crystal	space group	system	functional	remark	result	measured
Si2V3	No. 127	-	r2SCAN	-	unscreened free-electron (Drude) plasma energy 2.65 eV; lowest of the three principal unscreened plasma energies 2.60 eV; lowest bulk plasmon energy 20.83 eV; solar absorptivity of the opaque material 44 %; T_lum (film thickness 10 nm) 23 %; spectral width of the indefinite-permittivity range 0.00 eV	-
Sn3Si6C	Imm2	-	PBEsol	-	a 3.889 Å; lattice constant b 3.914 Å; cell parameter along the c axis 28.29 Å; crystallographic density Dx 4.139 g/cc; nearest-neighbor distance averaged over all atoms 2.334 Å; shortest C–neighbor distance in the first coordination shell 2.112 Å	-
AsS2	C2/m	+2% uniaxial strain along [010]	HSE06+D3	-	a 12.31 Å; lattice constant b 3.747 Å; cell parameter along the c axis 6.786 Å; crystallographic density Dx 3.243 g/cc; nearest-neighbor distance averaged over all atoms 2.159 Å; shortest S–neighbor distance in the first coordination shell 2.050 Å	-
Fe71B23C6 metallic glass	-	-	r2SCAN	a learned potential made the glass	mass density ρm 7.17 g/cc	-
AlMnRuSc	No. 216	recoil-free γ-ray resonance absorption by ruthenium-99	r2SCAN	-	ruthenium isomer shift referenced to metallic ruthenium -0.29 mm/s; quadrupole coupling eQV_zz at the Ru site 0.08 mm/s; electric field gradient Vzz at Ru 1.09 ×10²¹ V/m²; EFG asymmetry (Ru) 0.00	-
paraelectric ISSb	No. 62	-	r2SCAN+rVV10	-	magnitude of the S quadrupole coupling constant 11.6 MHz; highest S NQR frequency 6.56 MHz; electric field gradient Vzz at I -32.3 ×10²¹ V/m²; EFG asymmetry (I) 0.51; magnitude of the I quadrupole coupling constant 537 MHz; highest I NQR frequency 154 MHz	-
Ga6PtRh5	No. 71	-	r2SCAN	-	n(Ga 4p) per atom summed over filled states 2.1; EF-referenced center of mass of the occupied Ga 4p partial DOS -4.91 eV	-
Au2Pd5Zn	No. 139	-	r2SCAN	-	electric field gradient Vzz at Zn -0.46 ×10²¹ V/m²; EFG asymmetry (Zn) 0.00; magnitude of the Zn quadrupole coupling constant 1.34 MHz; highest Zn NQR frequency 0.403 MHz	-
BiOI monolayer/IrO2(110)	-	-	r2SCAN+rVV10	the sheet didn't stay whole	Wad (unrelaxed) 0.709 J m-2; vertical distance between the monolayer and the surface 2.052 Å; WF of the contact 6.001 eV; vacuum-level shift ΔE_vac upon sheet adsorption -1.216 eV	-
C19H13Cl2NO2S	P-1	-	r2SCAN+rVV10	-	effective hole mass at 19 degrees from the direction perpendicular to the a–c plane 33 m_0	-
Bi3CsSe5	No. 62	-	MS2	-	volume per atom 32.9 Å³ per atom	volume 32.86 Å³/atom (293 K, diffraction)
AsTeTi	No. 71	-	r2SCAN+rVV10	-	G 73 GPa; Young's modulus of elasticity 173 GPa	-
CuMgO2	No. 141	-	r2SCAN	without LO-TO splitting	ω_max(Γ) 609 cm⁻¹	-
MoPt2-type Pt2V	-	-	LDA	doubtful: it includes the strain energy of another functional's geometry	formation energy -0.58 eV/atom	formation enthalpy -111.6 kJ/mol (direct synthesis calorimetry at 1473 K)
Al8SbAs7	F-43m	interstitial Sb	HSE06	-	E(+/3+) - E_VBM 0.11 eV; E_CBM - E(+/3+) 1.58 eV	-
Bi2MgMnO6	No. 14	-	r2SCAN+U	-	max. atomic moment 2.61 μ_B; saturation magnetization 0.00 T; energy gain of the FM state over the most stable alternative spin configuration -3 meV per magnetic atom	-
TcAl6	Cmcm	-	r2SCAN	-	volume-normalised absorption cross-section of a small spherical particle in water over 400–700 nm 7.3 μm²/μm³; volume-normalised absorption cross-section of a small spherical particle in water over 700–1350 nm 3.3 μm²/μm³	-
Si(111) covered by NiSi2, with interfacial Pd	-	-	r2SCAN	-	γ_int 0.39 J m-2	-
Cr2Ta5	No. 166	-	r2SCAN	-	N(E) within ~0.2 eV of EF 1.009 states/eV per atom	-
TlSe-type KInS2	I4/mcm	at 300 K	r2SCAN	-	force from third-order IFCs as % of that from second-order IFCs at classical thermal displacements 22; percentage of the inverse lifetime of heat-carrying phonons due to four-phonon collisions 15; coherences' conductivity κC as a percentage of total lattice thermal conductivity 5	-
BaBiSr	No. 129	-	r2SCAN+rVV10	-	d(log moment)/d(log volume) 0.07; bulk modulus B 26.4 GPa	-
AgZn2Zr3	No. 123	-	PBEsol	-	volume per atom 18.3 Å³ per atom	-
AlGaSb (87.5% Al)/In0.6875Al0.3125P0.5Sb0.5 heterojunction (substrate: InAs(001))	-	-	HSE06 with spin–orbit coupling	-	calculated band gap of the first layer 1.36 eV	-
Sc2Rh5Si	Pbam	-	r2SCAN	-	DOS at the Fermi level 0.51 per eV per atom	-
O4TiZn2	No. 227	-	r2SCAN	-	volume per atom 10.7 Å³ per atom	O4TiZn2 (P4322): volume 10.81 Å³/atom (diffraction)
Ag2MnSe4Si	No. 31	-	r2SCAN+rVV10	-	mean Bader basin volume V_Bader of Ag 23.0 Å3; mean Bader basin volume V_Bader of Mn 15.3 Å3; mean Bader basin volume V_Bader of Si 8.6 Å3; mean Bader basin volume V_Bader of Se 31.2 Å3	-
Ga2H8KLi	No. 148	-	r2SCAN	-	distance between the nearest gallium and hydrogen atoms 1.58 Å; distance between the nearest lithium and hydrogen atoms 2.02 Å; distance between the nearest potassium and hydrogen atoms 2.85 Å	-
CoNb2S4	Pnnm	-	r2SCAN	-	distance between the nearest cobalt and sulfur atoms 2.38 Å; distance between the nearest niobium and sulfur atoms 2.48 Å	-
TiTaO4	Pc	-	r2SCAN+U	-	average Ti Bader charge 2.12 e; average Ta Bader charge 3.02 e; average O Bader charge -1.28 e	-
AlMo5Ti4	No. 123	-	PET-OMat-S (machine-learned potential)	-	volume per atom 15.8 Å³ per atom	-
ClEu2H3	No. 164	-	r2SCAN	-	magnitude of the Cl quadrupole coupling constant 0.367 MHz; highest Cl NQR frequency 0.184 MHz	-
BiMgO6Te	No. 163	-	HSE06 with spin–orbit coupling	-	intrinsic electrical conductivity divided by the relaxation time at 300 K 110 ×10¹⁸ per Ω m s; intrinsic electrical conductivity divided by the relaxation time at 600 K 130 ×10¹⁸ per Ω m s; intrinsic electrical conductivity divided by the relaxation time at 900 K 140 ×10¹⁸ per Ω m s	-